monoclinic Al2SeSCl2 (space group Pm, no. 6) (under uniaxial strain of +1.2% in the [010] direction) was studied in HSE06+D3, where its theoretical bandgap energy equals 4.64 eV.
Within DFT (r2SCAN), TiRh4Ga3 (space group P4/mmm) is found to have an interband ε2 at 0.5 eV of 33, an interband ε2 at 0.75 eV of 17, an interband ε2 at 1 eV of 20, an interband ε2 at 1.25 eV of 16, an interband ε2 at 1.5 eV of 12 and an interband ε2 at 2 eV of 18.
Within r2SCAN with spin–orbit coupling, holes in TeSe2 (space group P21) (remark: The undoped crystal's own electrons and holes change the coefficient by 10 μV/K or more up to 10¹⁸ per cm³ at 900 K, and the second set's often at heavier doping and lower temperature too. Those values hang on the gap, and on giving electrons and holes the same relaxation time. r2SCAN usually makes a gap too narrow. HSE06 gives these bands a gap of 1.25 eV) is found to have a thermoelectric power (TEP) at 900 K with doping of 1e+18 per cubic centimetre of 450 uV/K, a thermoelectric power (TEP) at 900 K with doping of 1e+19 per cubic centimetre of 446 uV/K, a thermoelectric power (TEP) at 900 K with doping of 1e+20 per cubic centimetre of 257 uV/K and a thermoelectric power (TEP) at 900 K with doping of 1e+21 per cubic centimetre of 91 uV/K.
The Nb_W defect in monoclinic rubidium tungstate (space group C2/m, no. 12) was studied in r2SCAN with HSE06 band edges (remark: further charges may be stable), where its E_ZPL (electron capture, initial charge 0) equals 3.61 eV, its lattice relaxation energy for electron capture by the 0 charge state equals 0.84 eV, its mean energy of the phonons coupled to electron capture by a center of charge 0 equals 54 meV, its lower bound to the Huang-Rhys S factor for electron capture at a centre in charge state 0 equals 15.7, its classical barrier for electron capture by multiphonon emission at a center of charge 0 equals 2.28 eV and its PL band maximum ħω_max for radiative capture of a CBM electron in charge state 0 equals 2.77 eV.
monoclinic KAg5F6 (space group C2/m, no. 12) was studied in hybrid DFT (HSE06), where its theoretical bandgap energy equals 2.01 eV.
SrAgAu2Ga (space group I-4m2) was studied in DFT (r2SCAN), where its elastic constant C11 equals 81.8 GPa, its elastic constant C12 equals 61.0 GPa, its elastic constant C13 equals 69.8 GPa, its elastic constant C33 equals 110 GPa, its elastic constant C44 equals 7.0 GPa and its elastic constant C66 equals 15.8 GPa.
Within HSE06 with spin–orbit coupling, CB electrons in monoclinic CuGe2P3 (space group Cc, no. 9) is found to have a thermoelectric power (TEP) at 600 K with doping of 1e+18 per cubic centimetre of -464 uV/K, a thermoelectric power (TEP) at 600 K with doping of 1e+19 per cubic centimetre of -274 uV/K, a thermoelectric power (TEP) at 600 K with doping of 1e+20 per cubic centimetre of -124 uV/K and a thermoelectric power (TEP) at 600 K with doping of 1e+21 per cubic centimetre of -75 uV/K.
Within DFT (r2SCAN), tetragonal La2RuInC (space group P4/mmm, no. 123) is found to have an average QTAIM charge of La of 1.44 e, an average QTAIM charge of Ru of -0.48 e, an average QTAIM charge of In of -0.99 e and an average QTAIM charge of C of -1.41 e.
Within r2SCAN with the coupling to phonons, Ho2Ga3Si (space group P6/mmm) (spin-orbit: if heavy) is found to have a γ (r2SCAN, with SOC correction if any) of 5.44 mJ/(mol K²).
Within DFT-PBEsol, cubic STO is found to have an average electron effective mass of 0.54 m_e. Measurements on it find an electron mass of 1.5 mₑ (a cyclotron mass, at a low temperature, by quantum oscillations, on electron-doped single crystals).
Within DFT (r2SCAN), cubic ScNi2In (space group Fm-3m, no. 225) is found to have a L* of 76, an a* of 0.00, a yellowness (b*) of 13 and a CIELAB chroma C* of 13.
rhombohedral MgAl2As2 (space group R-3m, no. 166) was studied in hybrid DFT (HSE06), where its theoretical minimum direct energy gap equals 1.97 eV.